Computed values

PET-OMAD-S (machine-learned potential) predicts that HfNbAs in P4/nmm (remark: doubtful: the cell is unstable against strain in DFT) has a G_H of 39.39 GPa, a VRH Young's modulus of 109.0 GPa, an elastic constant C11 of 187.8 GPa, an elastic constant C12 of 182.5 GPa, an elastic constant C13 of 89.80 GPa and an elastic constant C33 of 308.3 GPa.
PBEsol on HSE06 bands predicts that n-type conduction in 1T-hafnium disulphide in P-3m1 (remark: The power factor isn't converged with the carriers' mesh of wavevectors) has a carrier drift mobility in the a direction at room temperature of 42 cm²/Vs and a μ_drift (∥ c, 300 K) of 11 cm²/Vs.
DFT-PBEsol gives MoRu5Co in P3m1 a formation energy from the elements of 0.07 eV atom⁻¹.
Measurements on AgBiTe2 (P-3m1) find a volume of 29.89 Å³/atom (diffraction). r2SCAN+rVV10 gives silver bismuth ditelluride in Pnma an atomic volume of 32.2 Å3/atom.
r2SCAN+rVV10 with HSE06 band edges predicts that Fm-3m HfC(100) on top of I23 Bi12SiO20(100) (remark: this method failed a lab check: a barrier's change between two metals on one substrate) has a Schottky barrier to the conduction band of 1.09 eV and a Schottky barrier to the valence band of 2.28 eV.
r2SCAN+rVV10 gives MgHgSn2As4 in I-4 (at 600 K) a frequency at 50% cumulative lattice thermal conductivity for 100 nm grains of 50 1/cm and a frequency at 90% cumulative lattice thermal conductivity for 100 nm grains of 101 1/cm.
DFT-r2SCAN predicts that Mg2AgIn in Pmm2 has an interband ε_2 at 3 eV of 9.8 and an interband ε_2 at 5 eV of 1.6.
DFT-r2SCAN predicts that CoNiCuGa2 in P3m1 has a lowest ω_opt(Γ) (< 0 if imaginary) of 99.74 1/cm.
DFT-r2SCAN gives amorphous Si79Al21 oxynitride with 70% N (remark: a learned potential made the glass) an ε_s of 7.923.
DFT-r2SCAN gives Y3Si3O10F in P21/c an elastic constant C44 of 54.8 GPa, an elastic constant C55 of 89.8 GPa, an elastic constant C66 of 57.8 GPa, an elastic constant C15 of -4.1 GPa, an elastic constant C25 of -13.2 GPa and an elastic constant C35 of 11.9 GPa.
DFT-r2SCAN gives CaLa2Ni9 in R3m (remark: metallic, and in good metals electrons carry most of the heat) a ratio of bulk modulus to shear modulus of 2.57, a speed of sound (longitudinal) of 4.82 km s⁻¹, a transverse acoustic velocity of 2.44 km s⁻¹, an average acoustic velocity of 2.73 km s⁻¹, a Debye temperature (Θ_D) of 332 K and a κ_ph,min of 0.90 W m-1 K-1.
r2SCAN+rVV10 gives C15H17AuBrN5 in P-1 a density of states effective mass for electrons of 3.8 mₑ, a conduction band effective density of states N_c at room temperature of 1.9e+20 per cm³, an energy offset of the second conduction band from the first of 0.37 eV, a hole eff. mass of 3.4 mₑ, a DOS effective mass m*_DOS (holes) of 3.9 mₑ and a valence-band effective DOS at room temperature of 1.9e+20 per cm³.
DFT-r2SCAN predicts that LaPdZnAl2 in Imm2 has a plasma frequency of 4.72 eV, a square root of the mean-square Fermi velocity of 5.57 ×10⁵ m/s, a ρλ of 12.9 ×10⁻¹⁶ Ω m², a minimum plasma energy ħω_p of 4.20 eV, a max. plasma freq. of 5.00 eV and a product of resistivity and electron mean free path along the most favourable axis of 11.3 ×10⁻¹⁶ Ω m².
DFT-r2SCAN gives Ti3Nb in Amm2 a net magnetization of 0.00 μB/atom.
r2SCAN with spin–orbit coupling predicts that valence-band holes in pyrochlore bismuth pyrotitanate has a peak τ-scaled power factor σS²/τ at room temperature of 36 ×10¹⁰ W/(m K² s), a peak τ-scaled power factor σS²/τ at 600 K of 41 ×10¹⁰ W/(m K² s) and a peak τ-scaled power factor σS²/τ at 900 K of 44 ×10¹⁰ W/(m K² s).
DD-RSH-CAM gives V_As in BaMgAsF in P4/nmm (remark: further charges may be stable) a transition level ε(+3/+2) measured from the VBM of 0.34 eV, a transition level ε(+3/+2) measured down from the CBM of 2.29 eV, a transition level ε(+2/+1) measured from the VBM of 0.86 eV, a transition level ε(+2/+1) measured down from the CBM of 1.77 eV, a transition level ε(+1/0) measured from the VBM of 2.29 eV and a donor ionization energy (+1/0) of 0.34 eV.